Crystal  Space group  Case  Theory  Remark  Result  observed
monoclinic Rb2Mg3Br8  C2/m  -  r2SCAN meta-GGA  -  bandgap (r2SCAN, SOC not included) 4.65 eV  -
trigonal Ba6Rh2Te  P-31m  -  r2SCAN meta-GGA  -  N_5d(EF) of Ba in states/(eV·Ba atom) 0.63; N_4d(EF) of Rh in states/(eV·Rh atom) 0.088; N_5s(EF) of Te in states/(eV·Te atom) 0.013; N_5p(EF) of Te in states/(eV·Te atom) 0.16  -
tetragonal LaPd2Zn4  P42/mnm  -  r2SCAN meta-GGA  -  principal EFG component Vzz at the La site -8.74 ×10²¹ V/m²; ηQ(La) 0.08; absolute value of eQV_zz/h at the lanthanum nucleus 43.5 MHz; highest La NQR frequency 9.32 MHz; principal EFG component Vzz at the Pd site 15.6 ×10²¹ V/m²; ηQ(Pd) 0.08  -
orthorhombic Gd2YCuAl3Si2  Amm2  -  r2SCAN meta-GGA  -  5d-projected electron count per Gd site in the occupied bands 2.4; gadolinium 5d band centre (filled states only, Fermi level at zero) -2.58 eV; 4f-projected electron count per Gd site in the occupied bands 7.0; gadolinium 4f band centre (filled states only, Fermi level at zero) -5.14 eV; 4d-projected electron count per Y site in the occupied bands 2.2; yttrium 4d band centre (filled states only, Fermi level at zero) -2.53 eV  -
orthorhombic ScNiB4  Pbam  -  r2SCAN meta-GGA  -  bare intraband plasma frequency ħω_p 3.35 eV; minimum Drude plasma frequency over polarization directions 2.38 eV; lowest-energy plasmon 22.09 eV; percentage of solar radiation absorbed by an opaque slab 50 %; T_vis of a 10 nm film 34 %; hyperbolic bandwidth 0.00 eV  -
monoclinic Rb3Cu8Se6  C2/m  -  r2SCAN meta-GGA  -  imaginary dielectric function ε2 (interband only) at 0.5 eV 3.3; imaginary dielectric function ε2 (interband only) at 0.75 eV 1.3; imaginary dielectric function ε2 (interband only) at 1 eV 1.5; imaginary dielectric function ε2 (interband only) at 1.25 eV 1.1; imaginary dielectric function ε2 (interband only) at 1.5 eV 1.7; imaginary dielectric function ε2 (interband only) at 2 eV 2.9  -
HfSn2S6  -  sheet, under an in-plane biaxial strain of +1.2%  DFT (PBEsol)  -  calculated smallest direct gap 1.414 eV  -
cubic Be4WO7  F-43m  -  r2SCAN meta-GGA  -  5d-projected electron count per W site in the occupied bands 3.0; centre of gravity of the occupied W 5d states with respect to the top of the valence band -4.63 eV; 2p-projected electron count per O site in the occupied bands 4.9; centre of gravity of the occupied O 2p states with respect to the top of the valence band -2.93 eV  -
tetragonal CeCoGe3  I4mm  -  r2SCAN meta-GGA  -  d(log moment)/d(log volume) 1.09; hydrostatic bulk modulus 103 GPa  -
rhombohedral GaAl4N2As3  R3m  +1.5% equibiaxial strain in (0001), other strain components zero  r2SCAN meta-GGA  -  lowest optical phonon frequency at Γ (imaginary shown as negative) 52.46 1/cm  -
tetragonal Ti2VIr  P42/mmc  -  r2SCAN meta-GGA  -  shortest V–V distance 2.41 Å; shortest Ti–Ti distance 2.46 Å; shortest Ti–Ir bond length 2.71 Å  -
tetragonal PrRu2P2  I4/mmm  -  r2SCAN meta-GGA  -  lattice vibrational free energy at 50 K 40 meV/atom; lattice vibrational free energy at 100 K 37 meV/atom; lattice vibrational free energy at 200 K 21 meV/atom; lattice vibrational free energy at 298 K -5 meV/atom; lattice vibrational free energy at 600 K -126 meV/atom; lattice vibrational free energy at 1000 K -344 meV/atom  -
orthorhombic Ca6PtAg  Amm2  -  HSE06 hybrid DFT  -  Debye temperature from elastic constants 177.7 K  -
(11-26) rhombohedral SrNi2Ge surface  R-3m  spin-restricted  r2SCAN meta-GGA  -  electron work function 3.28 eV  -
trigonal CaAlGe2  P-3m1  -  r2SCAN meta-GGA  -  cell volume per atom 22.0 Å³ per atom  -
(0001) trigonal Sn3Te2Se surface  P-3m1  outermost layer a half-occupied layer of Se, subsurface Sn  r2SCAN+rVV10  -  average surface stress (fxx + fyy)/2 (positive in tension) 0.7 N/m  -
NpOs2  Fd-3m  -  DFT (PBEsol)  -  net magnetic moment μ 0.00 μ_B/atom  saturation moment per atom = 0.13 μB (Laves)
alpha-molybdenum(VI) oxide  Pnma  -  B3LYP  it relaxed far from the starting structure  cell volume per atom 15.1 Å³ per atom  volume = 12.68 Å³/atom (diffraction)
hexagonal Nb2InN  P63/mmc  spin-orbit: if heavy  r2SCAN meta-GGA  -  α²F-weighted log-average phonon energy from r2SCAN, including any correction for SOC 18.8 meV; intrinsic London penetration depth from r²SCAN, with any correction for spin-orbit coupling 55 nm; clean-limit coherence length (r2SCAN, with any SOC correction) 36 nm; spread of the SC gap Δ(k) over the FS (r2SCAN, incl. any SOC correction) 40 %; λ × mean-squared phonon energy from r2SCAN (SOC correction included, if any) 748 meV²; defect-free depairing current density jdp 94 MA/cm²  -
monoclinic Ca3Ga2P4  C2/c  -  r2SCAN0  -  calculated smallest direct gap 2.614 eV  -
orthorhombic Pb2CuS3  Immm  -  HSE12  -  bulk modulus B0 59 GPa  -
cubic Pd3AgSe  Pa-3  -  r2SCAN meta-GGA  -  bulk modulus B0 125 GPa  -
tetragonal Ca4P2O  I4/mmm  -  r2SCAN meta-GGA  -  principal EFG component Vzz at the P site -2.19 ×10²¹ V/m²; ηQ(P) 0.00; principal EFG component Vzz at the O site 4.01 ×10²¹ V/m²; ηQ(O) 0.00; absolute value of eQV_zz/h at the oxygen nucleus 2.48 MHz; highest O NQR frequency 0.745 MHz  -
rhombohedral RbCd2BO3BrCl  R3  -  r2SCAN meta-GGA  without LO-TO splitting  highest phonon wavenumber at q = 0 (without LO–TO splitting) 1241 1/cm  -